Calculated properties

| formula | space group | method | Cv(50 K) [J/(mol K)] | Cv(100 K) [J/(mol K)] | Cv(200 K) [J/(mol K)] | Cv(298 K) [J/(mol K)] | Cv(600 K) [J/(mol K)] | Cv(1000 K) [J/(mol K)] | experiment |
|---|---|---|---|---|---|---|---|---|---|
| HfFe4Al8 | I4/mmm | r2SCAN | 35 | 127 | 242 | 282 | 313 | 320 | - |
| NiSO4 | P21/m | r²SCAN+U+rVV10 | 14.4 | 39.6 | 75.0 | 96.6 | 128.4 | 141.0 | NiSO4 (Cmcm): heat capacity = 97.68 J/(mol K) (298.15 K, evaluated compilation) |
| BiGaO3 | Pmc21 | r2SCAN | 21.0 | 46.5 | 82.0 | 99.5 | 117.0 | 122.0 | - |
| AgSn4(PO4)6 | P-1 | r2SCAN | 98 | 242 | 444 | 570 | 752 | 822 | - |